Calculated properties

With MGGAC, we obtain for a neutral Br monovacancy (V_Br) (site 1 of 3) in Br5Li3Tl2 (C2/m) (30-atom cell) a net spin moment of the cell of 0.999 μB and a largest spin moment on one atom of 0.039 μB.
Calculations on Br8CaK3Tl3 (R-3m) with r²SCAN+rVV10 yield a field gradient Vzz (K) of 0.75 ×10²¹ V/m², a field gradient's asymmetry (K) of 0.55, a quadrupole coupling size (K) of 1.09 MHz, a highest NQR line (K) of 0.570 MHz, a field gradient Vzz (Tl) of 4.45 ×10²¹ V/m² and a field gradient's asymmetry (Tl) of 0.70.
Calculations on mobile holes (h⁺) in ordered Mg0.25Cd0.75Te (I-42m) with HSE06 + SOC yield a Seebeck coefficient at 900 K (doping 1e+18 per cm³) of 638 μV/K, a Seebeck coefficient at 900 K (doping 1e+19 per cm³) of 440 μV/K, a Seebeck coefficient at 900 K (doping 1e+20 per cm³) of 249 μV/K and a Seebeck coefficient at 900 K (doping 1e+21 per cm³) of 97 μV/K.
Calculations on NbOCl3 (niobium(V) oxychloride) (P-421m) with r²SCAN+rVV10 yield a quadrupole coupling size (O) of 0.958 MHz and a highest NQR line (O) of 0.274 MHz.
With r²SCAN with HSE06 band edges, we obtain for a RhAs/6H-SiC(0001) stack (remark: this method failed its lab check) an electron barrier of 1.04 eV and a hole barrier of 1.87 eV.
Calculations on YPtSb(110)/La2TiO5(001), fit 2 with r²SCAN+rVV10 yield a work of separation of 1.27 J/m², a shortest distance across of 2.18 Å and an interface dipole of 0.977 eV.
Calculations on ZnInMoO4 (Imma) with r²SCAN+U shifted to the HSE06 gap yield a refractive index at 589 nm (along a) of 2.20, a refractive index at 589 nm (along b) of 2.24 and a refractive index at 589 nm (along c) of 2.19.
With r²SCAN+U, we obtain for Ca2W3O8 (Cm) an electron Frohlich coupling of 4.53, a hole Frohlich coupling of 3.12, a hole polaron binding of 221 meV and a mean longitudinal polar phonon of 69 meV.
With DFT (r2SCAN), we obtain for Br4Cs2I2Sn (I4/mmm) a shear modulus (Hill average) of 5.86 GPa, a Young's modulus (Hill average) of 14.89 GPa, an elastic constant C11 of 18.75 GPa, an elastic constant C12 of 5.08 GPa and an elastic constant C13 of 8.61 GPa.
With DFT (r2SCAN), we obtain for Ba2CuO2F2 (I4/mmm) (remark: without LO-TO splitting) a highest zone-center phonon of 529 cm-1.
With DFT (r2SCAN), we obtain for O7Ti2Tl2 (C2/m) a field gradient Vzz (Tl) of -9.05 ×10²¹ V/m², a field gradient's asymmetry (Tl) of 0.62, a field gradient Vzz (Ti) of 1.89 ×10²¹ V/m², a field gradient's asymmetry (Ti) of 0.94, a quadrupole coupling size (Ti) of 11.3 MHz and a highest NQR line (Ti) of 2.19 MHz.
With hybrid DFT (HSE06), we obtain for Al2IrNb (P4/mmm) (remark: doubtful: it includes the strain energy of another functional's geometry) a formation energy of -0.81 eV/atom.
With r²SCAN+rVV10, we obtain for CaTi2O4(001)/Au2O3(100) (remark: this method failed a lab check: work of separation) a work of separation of 4.31 J/m².
Calculations on V3Fe4 (R-3) with DFT (r2SCAN) yield a magnetisation of 0.62 T and a spin polarisation at Fermi level of 20 %.
With hybrid DFT (HSE06), we obtain for V3W5 (Im-3m) a lowest optical phonon at the zone centre (negative if imaginary) of 154.6 cm⁻¹.
Calculations on Cl5Fr2Na3 (C2/m) with DD-r²SCANH yield a calculated smallest direct gap of 7.844 eV.
With DFT (r2SCAN), we obtain for InIrRuSc (Pmmm) a field gradient Vzz (Sc) of 0.43 ×10²¹ V/m², a field gradient's asymmetry (Sc) of 0.44, a quadrupole coupling size (Sc) of 2.27 MHz, a highest NQR line (Sc) of 0.477 MHz, a field gradient Vzz (Ru) of 3.68 ×10²¹ V/m² and a field gradient's asymmetry (Ru) of 0.48.
With DFT (r2SCAN), we obtain for Al7La2Pd (I41md) a field gradient Vzz (Pd) of 0.82 ×10²¹ V/m², a field gradient's asymmetry (Pd) of 0.27, a quadrupole coupling size (Pd) of 13.0 MHz and a highest NQR line (Pd) of 3.85 MHz.
Calculations on NaO8Pu3Rb4 (R-3m) with DFT (r2SCAN) yield a magnetic moment of 0.81 μB/atom.
With r²SCAN+rVV10, we obtain for Er4Sb3 (I-43d) a mean linear thermal expansion at 300 K in the full quasi-harmonic approximation by r2SCAN of 12.6 10⁻⁶/K, a share of the positive part of the expansion at 300 K that modes with a negative Grüneisen parameter cancel, by r2SCAN with dispersion forces of 0.00 % and a thermal pressure coefficient with every mode excited by r2SCAN with dispersion forces of 2.68 MPa/K.
With DFT-PBEsol, we obtain for FeNiPt2 (P-1) a magnetic moment of 1.10 μB/atom.
Calculations on O6ScSnTa (P42nm) with DFT (r2SCAN) (remark: signs depend on the cell's orientation) yield an ions' part of the Pockels coefficient (r33) of 2.71 pm/V, an ions' part of the Pockels coefficient (r13) of 0.16 pm/V and an ions' part of the Pockels coefficient (r51) of -0.08 pm/V.
Calculations on Hg2MgSe3 (Imm2) with the study of doping limits (r²SCAN+rVV10, against HSE06's band edges) yield a n-type doping limit below the conduction-band bottom of -0.49 eV and a p-type doping limit above the valence-band top of 0.13 eV.
With r²SCAN+rVV10, we obtain for AgBr6InNa (P312) a magnetisation of 0.045 T and a spin polarisation at Fermi level of -98 %.
Calculations on monolayer MoSSe (S side down) on HfTe2 with r²SCAN+rVV10 with HSE06 band edges (remark: this method failed a lab check: a barrier's change between two contacts, against spectra) yield an electron barrier of 0.51 eV and a hole barrier of 1.438 eV.
With r²SCAN + SOC, we obtain for conduction electrons in Sb2S3 (antimony(III) sulfide) (R-3m) (remark: The undoped crystal's own electrons and holes change the coefficient by 10 μV/K or more up to 10¹⁸ per cm³ at 600 K and up to 10¹⁹ at 900 K, and the second set's often at heavier doping and lower temperature too. Those values hang on the gap, and on giving electrons and holes the same relaxation time. r2SCAN usually makes a gap too narrow. HSE06 gives these bands a gap of 0.70 eV) a Seebeck coefficient at 900 K (doping 1e+18 per cm³) of -78 μV/K, a Seebeck coefficient at 900 K (doping 1e+19 per cm³) of -244 μV/K and a Seebeck coefficient at 900 K (doping 1e+20 per cm³) of -147 μV/K.
Calculations on ordered Mg0.2Zn0.8O (Immm) (+1% biaxial strain in the (001) plane) with DFT (r2SCAN) yield a volume of 9.8 Å³/atom.
Calculations on ordered Cd0.4Hg0.4Zn0.2S (R3m) (-0.75% biaxial strain in the (0001) plane) with DFT (r2SCAN) yield a lowest optical phonon at the zone centre (negative if imaginary) of 18.22 cm⁻¹.
With DFT (r2SCAN), we obtain for AgGaTe2 (silver gallium ditelluride) (Ima2) a volume of 31.0 Å³/atom. As measured, AgGaTe2 (I-42d) has a volume of 29.51 Å³/atom (diffraction).
Calculations on InO6TaZr (P-31c) with DFT (r2SCAN) yield a nearest neighbours (Ta–O) of 1.99 Å, a nearest neighbours (Zr–O) of 2.10 Å and a nearest neighbours (In–O) of 2.21 Å.
With DFT (r2SCAN), we obtain for Cl9Cs3Lu2 (R-3c) a volume of 32.0 Å³/atom.
Calculations on a 2D form of F2O6P2Zr (P-3m1) (2 layers) with r²SCAN+D3(BJ) yield a cleavage energy of 0.27 J/m2.